At the r2SCAN+U shifted to the HSE06 gap level, V₄Si₄O₁₃ in P-1 shows a long-wavelength refractive index of 2.09, an electronic dielectric constant of 4.37, a RI at 589 nm of 1.70, a double refraction at long wavelengths of 0.443, a 589 nm birefringence of 0.821 and a photon energy hν at the 1 per micron onset of direct absorption of 1.15 eV.

According to r2SCAN shifted to the HSE06 gap, Be₂ZnBaF₈ in C2/m has a photon energy hν at the 1 per micron onset of direct absorption of 9.27 eV, a computed onset–gap separation (E_onset − E_gap) of 0.77 eV, a photon energy hν at the 10 per micron onset of direct absorption of 10.20 eV, a direct optical absorption coefficient α at λ = 589 nm of 0.00 per μm and an ideal PCE at 0.5 μm absorber thickness (direct transitions only) of 0.0 %.

At the r2SCAN level, Fe₂LuGe₂ in I4/mmm shows a maximum magnetic moment on an individual atom of 2.74 μB, a magnetization of 0.76 T, a magnitude of the spin polarization at the Fermi level of 4 % and a lowest energy among non-FM spin configurations, referenced to FM of 38 meV per magnetic atom.

At the PBEsol+DMFT level, CuPtCo in Imm2 shows a maximum long-time d-shell magnetic moment in the paramagnetic phase of 1.525 μB, a largest instantaneous d-electron local moment of 1.847 μB and a mass enhancement factor of 4.132.

At the r2SCAN level, PtMg₃Sc₄ in P4/mmm shows a relative change in magnetic moment per unit volumetric strain, (dM/M)/(dV/V) of 2.11 and a bulk modulus B of 59.7 GPa.

At the r2SCAN level, Al₃MnSc₂ in R-3m shows a shear modulus μ of 75.6 GPa, an E of 177 GPa, a Poisson ratio (ν) of 0.17, a mass per unit volume of 3.53 g/cc, a bulk modulus B of 90.2 GPa and a Ranganathan–Ostoja-Starzewski anisotropy index of 0.00.

According to HSE06, CrAcBaO₄ in I4mm has a computed smallest direct gap of 3.88 eV and a computed band gap with SOC of 3.90 eV.

At the r2SCAN level, Pd3BiP in Pnma shows an imaginary part of the dielectric constant due to interband transitions at 0.5 eV of 83, an imaginary part of the dielectric constant due to interband transitions at 0.75 eV of 65, an imaginary part of the dielectric constant due to interband transitions at 1 eV of 49, an imaginary part of the dielectric constant due to interband transitions at 1.25 eV of 37, an imaginary part of the dielectric constant due to interband transitions at 1.5 eV of 33 and an imaginary part of the dielectric constant due to interband transitions at 2 eV of 19.

According to DD-RSH-CAM, V_O in ZrHf₃O₈ in P1 (site 1a at 0.34 0.64 0.6) has an ε(2+/+) − Ev of 4.24 eV, an Ec − ε(2+/+) of 2.54 eV, an ε(+/0) − Ev of 4.77 eV and an Ec − ε(+/0) of 2.01 eV.

At the HISS level, NbTi2InB in P4/mmm shows a computed band gap of 0.0 eV.

As measured, Sr(La0.5Ta0.5)O3 (alloy, P21/c) has a static permittivity of 27.1 (ceramic, at 8.4 GHz). According to r2SCAN, TaLaSr₂O₆ in P2₁/c has an εs of 32.

At the HSE06+SOC level, CdHgSe₂ in Pmn2₁ shows a Seebeck coefficient Sa of the undoped material at 300 K of -737 μV/K, a Seebeck coefficient Sa of the undoped material at 600 K of -389 μV/K, a Seebeck coefficient Sa of the undoped material at 900 K of -261 μV/K, an undoped b-axis Seebeck coefficient at 300 K of -803 μV/K, an undoped b-axis Seebeck coefficient at 600 K of -408 μV/K and an undoped b-axis Seebeck coefficient at 900 K of -276 μV/K.

At the r2SCAN level, VCuAu2 in P4/mmm shows an average net Bader charge per V atom of 1.10 e, an average net Bader charge per Cu atom of 0.29 e and an average net Bader charge per Au atom of -0.70 e.

According to r2SCAN, the (010) surface plane of Mo₈WRb₈Sb₆TeO₄₈ in C2 (remark: may be polar) has a surface energy σ of 0.6 J m-2.

At the r2SCAN+rVV10 level, BiBaAs₂ in C2/m shows a density of states at the Fermi level with spin-orbit coupling of 0.13 per eV per atom.

Measurements on Fe4CeP12 (Im-3) find a band gap of 0.15 eV (optical spectroscopy). According to HSE06 with spin-orbit coupling, skutterudite Fe₄CeP₁₂ (on the r2SCAN structure) has a computed smallest direct gap of 1.43 eV.

At the HSE06+D3 level, In₄Bi₂S₉ in P2₁/m shows a computed band gap of 2.5 eV.

At the r2SCAN level, GaLiCl₄ in P2₁/c shows a hole mass 16° off the bc-plane normal of 5.3 m_0, a b-axis hole effective mass of 6.3 m_0 and an effective hole mass along a direction tilted 16° from the c axis of 15 m_0.

Measurements on Fe2ZnO4 (Fd-3m) find an ordered moment of 4 μB (spinel, for Fe, extrapolated to 0 K). Measurements on Fe2ZnO4 (spinel, Fd-3m) find a saturation magnetisation of 0.197 T (film, nanostructure, sputtered, annealed 400 C in air, nanocrystalline, cation-disordered, field in plane). According to HSE06, spinel Fe₂ZnO₄ in Fd-3m has a maximum magnetic moment on an individual atom of 4.06 μB, a magnetization of 1.55 T and a lowest energy among non-FM spin configurations, referenced to FM of 7 meV per magnetic atom.

At the r2SCAN with HSE06 band edges level, interstitial Bi in BiScO4 in Cmmm (in equilibrium with the phases into which the crystal would decompose) shows a defect formation energy of the +4 charge state for EF at the valence band edge of -1.45 eV, a defect formation energy of the +3 charge state for EF at the valence band edge of -0.58 eV, a defect formation energy of the +2 charge state for EF at the valence band edge of 1.05 eV, a defect formation energy of the +1 charge state for EF at the valence band edge of 2.75 eV, a defect formation energy of the 0 charge state for EF at the valence band edge of 4.49 eV and a defect formation energy of the -1 charge state for EF at the valence band edge of 7.01 eV.

At the r2SCAN level, ZnPdNiCa₂ in Imm2 shows a ρ(300 K) of 11 μΩ·cm.

At the r2SCAN level, TiVC in P3m1 shows a mass per unit volume of 5.17 g/cc.

According to r2SCAN+rVV10 with HSE06 band edges, As on Ga's site in Ga4Sb3As in P-43m (in the growth that favours it most) (remark: further charges may be stable) has a defect formation energy of the +2 charge state for EF at the valence band edge of 1.54 eV, a defect formation energy of the +1 charge state for EF at the valence band edge of 1.49 eV and a defect formation energy of the 0 charge state for EF at the valence band edge of 1.77 eV.

At the r2SCAN level, Y2CuGa in P4/mmm shows an average net Bader charge per Y atom of 1.52 e, an average net Bader charge per Cu atom of -1.39 e and an average net Bader charge per Ga atom of -1.66 e.

At the r2SCAN+rVV10 shifted to the HSE06 gap level, PuSc₂Br₆ in C2/m shows a computed onset–gap separation (E_onset − E_gap) of 0.07 eV, a photon energy hν at the 10 per micron onset of direct absorption of 1.30 eV, a direct optical absorption coefficient α at λ = 589 nm of 31 per μm and an ideal PCE at 0.5 μm absorber thickness (direct transitions only) of 17.3 %.

According to r2SCAN, AlNb₆Sb in Pm-3 has an occupation n_5p per Sb atom of 3.4 and a mean energy of the filled antimony 5p states measured from the Fermi level of -4.17 eV.

According to r2SCAN+rVV10 shifted to the HSE06 gap, C12H34N2Nd2O26P4 in P-1 has a long-wavelength refractive index of 1.58, an electronic dielectric constant of 2.50, a RI at 589 nm of 1.60, a double refraction at long wavelengths of 0.049, a 589 nm birefringence of 0.052 and a Vd of 66.

According to r2SCAN+rVV10, P63/m Si3N4(0001) on Fm-3m Ni(111) (remark: an idealized interface; this method failed its lab check) has an inverse interfacial capacitance density at fixed ionic positions of -2.6 m²/F and a clamped-ion EOT penalty of -0.9 Å.

At the HSE06+SOC level, Ba2ZrTaS6 in P21/c shows a relaxation-time-normalized electrical conductivity of the undoped crystal at 300 K of 220 ×10¹⁸ per Ω m s, a relaxation-time-normalized electrical conductivity of the undoped crystal at 600 K of 210 ×10¹⁸ per Ω m s and a relaxation-time-normalized electrical conductivity of the undoped crystal at 900 K of 210 ×10¹⁸ per Ω m s.

At the r2SCAN level, Cm₂H₄Te in R-3m shows an in-plane (ab) electron effective mass of 1.2 m_0 and an electron effective mass along the c axis of 4.8 m_0.

According to HSE06, O vacancy (V_O) diffusion in TaLiO₃ (rhombohedral, q = +2) (remark: not checked against measurements) has a hopping barrier ΔE_mig (single hop, 3rd shortest distance, d = 2.83 Å) of 0.97 eV.

According to r2SCAN with HSE06 band edges, C_N in AlInN₂ in Pna2₁ (site 4a at 0.1 0.15 0.41, in equilibrium with the phases into which the crystal would decompose) has an E_form (EF at midgap) of 3.92 eV.